crystal	symmetry	system	functional	volume [Å³ per atom]	experiment
hexagonal NbP	P-6m2	-	PET-OMAD-S (machine-learned potential)	15.5	-
tetragonal SnHfC2	P-4m2	-	r2SCAN meta-GGA	16.1	-
tetragonal Nb4CN2	I4/mmm	-	DFT-LDA	11.8	-
α-ZrSb2	-	-	r2SCAN meta-GGA	24.8	volume = 24.13 Å³/atom (diffraction)
L12 SnPt3	Pm-3m	-	DFT (PBEsol)	16.1	volume = 16.00 Å³/atom (diffraction)
hexagonal VTl3O4	P63	-	r2SCAN meta-GGA	21.5	-
marcasite-type FeSe2	Pnnm	[001] axis strained uniaxially by +2%	DFT (PBEsol)	16.1	unstrained FeSe2 (Pnnm): volume = 16.58 Å³/atom (diffraction)
orthorhombic LuBO3	Pnma	-	DFT (PBE)	10.6	LuBO3 (R-3c): volume = 11.31 Å³/atom (diffraction)
rhombohedral AlGaO3	R-3	-	SevenNet-l3i5 (machine-learned potential)	9.4	-
KAgSb	P4/nmm	-	r2SCAN meta-GGA	30.3	-
hcp Mg	P63/mmc	-	r2SCAN meta-GGA	22.6	volume = 23.79 Å³/atom (diffraction)
orthorhombic NbZrSi	Pnma	-	r2SCAN meta-GGA	18.1	-
triclinic V2FeSbO8	P1	-	r2SCAN+U	10.4	-
triclinic Sb3AsO6	P-1	-	r2SCAN+rVV10	16.6	-
nickeline (NiAs)	-	-	DFT (PBEsol)	13.9	volume = 14.07 Å³/atom (diffraction)
Ca5Zn3Ga3	Amm2	-	r2SCAN+rVV10	24.2	-